DFT results

Hf2Zr3In3(001) surface (space group Immm) by r²SCAN (remark: on the first side of (001), with the saddle 0.08 eV below the gas) → r2SCAN activation energy for NH3 dissociation from the gas phase 0.00 eV
ZnPdGa2Te5 (space group P3m1) by r²SCAN+rVV10 → ρ 6.11 g/cm^3, E_compound − E_competing phases 102 meV/atom, cohesive energy per atom 3.08 eV per atom, Fermi-level density of states 0.22 per eV per atom
Ag3Zn (space group Fm-3m), constrained to the Li3Zn lattice by rMGGAC → D(E) averaged from about 0.2 eV below to about 0.2 eV above EF 0.267 states/eV per atom, mean carrier speed at the Fermi energy 13.84 10⁵ m/s
Li4CeO4 (space group Cmcm) by r²SCAN + SOC → spin splitting ΔEVB 0.00 meV, valence-band spin-splitting constant 0.00 eV Å, spin splitting of the conduction band 0.00 meV, k-linear conduction-band spin-splitting coefficient 0.00 eV Å
PtAu(SO4)2 (space group C2/m) by r²SCAN → hole effective mass at 17° from the c* axis 2.0 m_e, hole effective mass along the b axis 2.4 m_e, hole effective mass at 17° from the a axis 6.4 m_e
fluorite calcium fluoride, vacant Ca site, under the most favorable growth conditions for the defect by r²SCAN with HSE06 band edges → E_f(q = +1, EF = E_VBM) 3.56 eV, E_f(q = 0, EF = E_VBM) 4.74 eV, E_f(q = -1, EF = E_VBM) 6.28 eV, E_f(q = -2, EF = E_VBM) 8.21 eV
RbCd4P2As (space group P4/mmm) by r²SCAN → CBM effective mass 0.10 m_e
Ba3MnUS6 (space group R-3c) by r²SCAN+rVV10 and PBEsol+U → ε_inf 6.49, ε_ion 10.0, refractive index n 2.55, refractive index anisotropy (Δn) 0.261, sub-gap reflectivity R 0.190, electronic polarizability volume 44.0 Å³ per formula unit
LaEuTe2 (space group R-3m) by r²SCAN+rVV10 → electric field gradient (EFG) Vzz at lanthanum nuclei -0.31 ×10²¹ V/m², La quadrupolar asymmetry parameter ηQ 0.00, magnitude of CQ(La) 1.55 MHz, max. NQR freq. (La) 0.332 MHz, electric field gradient (EFG) Vzz at europium nuclei 0.07 ×10²¹ V/m², Eu quadrupolar asymmetry parameter ηQ 0.00
NiCuSi (space group P2_1/m) by r²SCAN → n(Ni 3d) per atom summed over filled states 8.9, EF-referenced center of mass of the occupied Ni 3d partial DOS -2.65 eV, n(Cu 3d) per atom summed over filled states 9.7, EF-referenced center of mass of the occupied Cu 3d partial DOS -3.85 eV, n(Si 3p) per atom summed over filled states 3.1, EF-referenced center of mass of the occupied Si 3p partial DOS -4.59 eV
BaTaVO6 (space group P3) by r²SCAN → frequency of the most intense Raman mode 744 cm-1, area fraction of the most intense Raman line in per cent 32, scattering efficiency per unit path length and solid angle of the strongest Raman peak 620 ×10⁻⁹ per cm per sr, Raman efficiency summed over all modes 1900 ×10⁻⁹ per cm per sr, orientationally averaged clamped-ion permittivity 4.22
OsSbSe (space group P2_1/c), Se-site P, under the most favorable growth conditions for the defect by r²SCAN with HSE06 band edges (remark: further charges may be stable) → ΔHf (EF = E_VBM + Eg/2) 0.12 eV
NaCeS2 (space group R-3m) by GGA-PBEsol → volume 24 Å3/atom
ScMnCu4In2 (space group P4/mmm) by r²SCAN → mean Sc Bader volume 10.9 Å³, mean Mn Bader volume 12.7 Å³, mean Cu Bader volume 15.5 Å³, mean In Bader volume 19.0 Å³
K3BAs2 (space group C2/c), CB electrons by HSE06 + SOC → Seebeck coefficient at 600 K and a carrier concentration of 1e+18 cm⁻³ -630 μV/K, Seebeck coefficient at 600 K and a carrier concentration of 1e+19 cm⁻³ -433 μV/K, Seebeck coefficient at 600 K and a carrier concentration of 1e+20 cm⁻³ -246 μV/K, Seebeck coefficient at 600 K and a carrier concentration of 1e+21 cm⁻³ -84 μV/K
Nb2NiSe2S4 (space group C2/m) by r²SCAN+rVV10 → reflectance dip wavelength 410 nm, dip reflectance 32 %
iron monoaluminide (space group Imma), at p = 4 GPa by r²SCAN (remark: doubtful: the cells may differ in a second way, such as a distortion that only some of them made, so their differences needn't come from the stated change) → lowest zone-center optical phonon frequency (negative if imaginary) 102.1 cm-1
BaFe12O19 (space group P63/mmc) by r²SCAN+rVV10 → spin magnetic moment μS on the iron atom 3.81 μ_B, spin magnetic moment μS on the oxygen atom 0.42 μ_B [measured: ordered moment 4.27 μB (single crystal, for Fe, 4 K, single-crystal neutron diffraction)]
Zn2TeS (space group Cm) by r²SCAN → RI for light linearly polarised in the direction θ = 6° (from z), φ = 0° (from x) 2.590, refractive index for polarisation parallel to the b-axis 2.605, RI for light linearly polarised in the direction θ = 84° (from z), φ = 180° (from x) 2.609
orthorhombic arsenic(V) oxide, O self-interstitial by r²SCAN with HSE06 band edges (remark: further charges may be stable) → (0/-1) defect level above the top of the valence band 3.00 eV, (0/-1) defect level below the bottom of the conduction band 0.77 eV
Al0.53B0.26Na0.12Si0.09O1.42 glass by r²SCAN+rVV10 (remark: a learned potential made the glass) → ε∞ 2.46, static dielectric constant 6.39
Sc3ReO(100) surface (space group Cmcm) by r²SCAN → vacuum work function 2.9 eV
La6Pt5Cu (space group P-1) by r²SCAN → average La Bader charge 1.45 e, average Pt Bader charge -1.61 e, average Cu Bader charge -0.64 e
MnPt4Al3 (space group R-3m) by r²SCAN → μ_0M_s 0.44 T, spin polarization at the Fermi level 4 %
AuInS2 (space group P6_3/mmc), free holes by HSE06 + SOC → max. power factor/τ (T = 300 K) 40 ×10¹⁰ W/(m K² s), max. power factor/τ (T = 600 K) 79 ×10¹⁰ W/(m K² s), max. power factor/τ (T = 900 K) 110 ×10¹⁰ W/(m K² s)
Mg2YAs2 (space group P-3m1) by AM05 → lowest zone-center optical phonon frequency (negative if imaginary) 126.2 cm-1
Ag2InGaTe4 (space group I-4), Ag-on-In antisite, under the most favorable growth conditions for the defect by r²SCAN+rVV10 with HSE06 band edges (remark: further charges may be stable) → E_f(q = 0, EF = E_VBM) 1.27 eV, E_f(q = -1, EF = E_VBM) 1.37 eV, E_f(q = -2, EF = E_VBM) 1.83 eV
LuInN2 (space group I41/amd) by r²SCAN → CBM effective mass 0.16 m_e
PdAl2Cl8 (space group P21/c) by r²SCAN+rVV10 → stiffness coefficient c46 1.0 GPa
YRhPtSi2(112) surface (space group P4/nmm), outermost layer PtSi, subsurface Y2Rh2Si2 by r²SCAN → vacuum work function 4.3 eV
Ge4SeS3 (space group P-1) by r²SCAN+rVV10 → exfoliation energy 29.6 meV Å⁻²
C22H26Cd2N8O18 (space group P-1) by r²SCAN+rVV10 → electric field gradient (EFG) Vzz at cadmium nuclei 8.00 ×10²¹ V/m², Cd quadrupolar asymmetry parameter ηQ 0.43